Simulation summary

Pd12 Ti1 Y3 in P4/mmm was studied in DFT-r2SCAN, where its lightness (L*) equals 76, its a* value equals 2, its b* (CIELAB color) equals -5 and its CIELAB chroma C* equals 6.
Within r²SCAN+rVV10, Br1 Cl5 Cs6 in C2/m is found to have an average Bader volume of Cs of 40.1 Å^3, an average Bader volume of Br of 47.0 Å^3 and an average Bader volume of Cl of 39.9 Å^3.
Ag1 Ga1 Mg1 Rh1 in F4̄3m was studied in DFT-PBEsol, where its elastic stiffness constant C44 equals 68.54 GPa, its ħω_p (directional average) equals 6.950 eV, its ρ × λ (directional average) equals 8.413 10⁻¹⁶ Ω m² and its isotropic Poisson ratio (VRH) equals 0.392.
Within HSE12, Cl4 K1 Tl1 in I4₁/a ((100) in-plane biaxial strain of +1.5%) is found to have a calculated lowest direct band-gap energy E_dir of 4.254 eV.
Within DFT-PBEsol, Fe3 V1 Zr2 in R3̄m (uud state) is found to have a total magnetic moment per atom of 0.0 Bohr magnetons per atom.
Within DFT-r2SCAN, K1 Nd1 O3 Pd1 in C2/m is found to have a strongest IR peak position of 647 cm⁻¹, an integrated intensity of the strongest infrared absorption band of 1104 km/mol, a sum of IR intensities of 3822 km/mol and a wavenumber of the highest-lying longitudinal polar phonon of 725 cm⁻¹.
Within DFT-r2SCAN, diiron silicide in Pnma is found to have a Bader partial charge averaged over Fe sites of 0.06 e and a Bader partial charge averaged over Si sites of -0.12 e.
Within DFT-r2SCAN, O6 Sr2 V1 W1 in Fm3̄m (remark: not the ground state; doubtful; without LO-TO splitting) is found to have a top zone-centre optical mode of 709 cm⁻¹.
magnesium chromite in Cmcm was studied in DFT-HSE06, where its V/N equals 9 Å³/atom. In experiments on MgCr2O4 (Fd-3m), the volume is 10.33 Å³/atom (diffraction).
Fe2 Mn5 Pt7 in P4/mmm was studied in DFT-PBEsol (remark: not the ground state), where its ΔHf equals -0.2 eV per atom.
S1 Se1 Sn2 in C2/m was studied in DFT-r2SCAN, where its D_calc equals 5.590 g/cm³, its mean nearest-neighbour distance equals 2.930 Å, its lattice parameter along the a axis equals 13.90 Å, its unit-cell parameter b equals 4.182 Å, its c lattice constant equals 7.228 Å and its ∠(a, c) of the conventional cell equals 99.82 °.
a hexagonal ZnS(0001)A [4H polytype]/GeSb₂Te₄(0001) heterostructure was studied in r²SCAN+rVV10 with HSE06 band edges, where its valence band offset ΔEv (positive if lower in GeSb₂Te₄) equals -1.89 eV.
Within r²SCAN with HSE06 band edges, Bi on Ca's site in CaBi6V4O20 in P-1 (remark: further charges may be stable) is found to have an E(1+/0) - E_VBM of 3.02 eV and an E_CBM - E(1+/0) of 0.96 eV.
Within r²SCAN+rVV10, Ca1 Po4 Sr3 in Cmmm is found to have a Bader partial charge averaged over Sr sites of 1.45 e, a Bader partial charge averaged over Ca sites of 1.47 e and a Bader partial charge averaged over Po sites of -1.46 e.
Within PBEsol+DMFT, S3 Se5 V1 W3 in P3m1 is found to have a largest lasting magnetic moment of any d shell in the paramagnetic regime of 0.543 μ_B, a max. instantaneous d moment of 1.838 μ_B and a mass enhancement factor of 1.424.
Al2 C3 Nb5 in R3̄m was studied in r²SCAN with the coupling to phonons, where its Sommerfeld constant from r2SCAN with any spin-orbit coupling correction included equals 9.40 mJ/(mol K²).
Within r²SCAN+U+rVV10, Cu1 O3 Ta1 in C2/m is found to have a bulk elastic modulus of 68 GPa.
Zn2GaO2N in Cmc21 was studied in DFT-r2SCAN, where its strongest IR peak position equals 370 cm⁻¹, its integrated intensity of the strongest infrared absorption band equals 842 km/mol, its sum of IR intensities equals 3715 km/mol and its wavenumber of the highest-lying longitudinal polar phonon equals 739 cm⁻¹.
Within DFT-r2SCAN, RbKBa5MgFe4W2O19 in P3m1 is found to have a largest atomic magnetic moment of 3.73 μ_B, a Js of 0.00 T and a ferromagnetic stabilization energy relative to the lowest competing magnetic order of -443 meV per magnetic atom.
Within r²SCAN+rVV10, Cs4 O5 Sb2 in Cm (remark: without LO-TO splitting) is found to have a top zone-centre optical mode of 715 cm⁻¹.
Within DFT-r2SCAN, Bi1 N2 S1 Ti4 in P6̄m2 is found to have a calculated band gap Eg of 0.0 eV.
Be2 Cd1 S2 Se1 in C222 was studied in DFT (LDA), where its average electron effective mass equals 0.31 m0.
Within r²SCAN+rVV10, Mo1 S1 Se3 W1 in P3m1 is found to have a u_rms,∥c(S, 298 K) of 0.070 Å and a r.m.s. amplitude of thermal vibration of S transverse to the c-axis at T = 298 K of 0.074 Å.
Within DFT-r2SCAN, Bi2 O6 Pb1 Sn1 in R3 is found to have a lowest Γ-point phonon frequency excluding acoustic modes (imaginary reported as negative) of 69.91 cm⁻¹, a mean clamped-ion dielectric constant of 5.991, a n∞ (orientational average) of 2.448 and a Δn (ne − no) of -0.080.
Within r²SCAN+U, Al4 Cr2 O12 Zn3 in C2/m is found to have a 44 component of the elastic stiffness tensor in Voigt notation of 122 GPa, a 55 component of the elastic stiffness tensor in Voigt notation of 102 GPa, a 66 component of the elastic stiffness tensor in Voigt notation of 80.4 GPa, a 15 component of the elastic stiffness tensor in Voigt notation of -11.8 GPa, a 25 component of the elastic stiffness tensor in Voigt notation of -19.1 GPa and a 35 component of the elastic stiffness tensor in Voigt notation of 37.7 GPa.
Ag₃Ru/ZrO₂ was studied in DFT-r2SCAN (remark: a learned potential made the glass), where its vacuum work function of the separated metal slab equals 4.235 eV and its work per unit area to separate the interface without relaxation equals 0.571 J/m².
Within DFT-r2SCAN, Ba6Sr8Ir in R-3 is found to have an EFG asymmetry (Ba) of 0.80.
Co1 Pt1 S4 in P2/m was studied in r²SCAN+rVV10, where its absorptive part of the interband relative permittivity at 3 eV equals 16 and its absorptive part of the interband relative permittivity at 5 eV equals 6.1.
Mg1 O3 V1 in P1̄ was studied in r²SCAN+U, where its shear elastic modulus equals 90 GPa.
Within DFT-PBEsol, Fe1 Ir1 Sr1 in Imma is found to have a bulk elastic modulus of 112 GPa.
LaZnIn4 in P21/m was studied in DFT-r2SCAN, where its Bader partial charge averaged over La sites equals 1.36 e, its Bader partial charge averaged over Zn sites equals -0.28 e and its Bader partial charge averaged over In sites equals -0.27 e.
Within isotropic Eliashberg theory in PBEsol, nickel triphosphide in Im3̄ is found to have a superconducting critical temperature Tc from the isotropic Eliashberg equations of 1.5 K.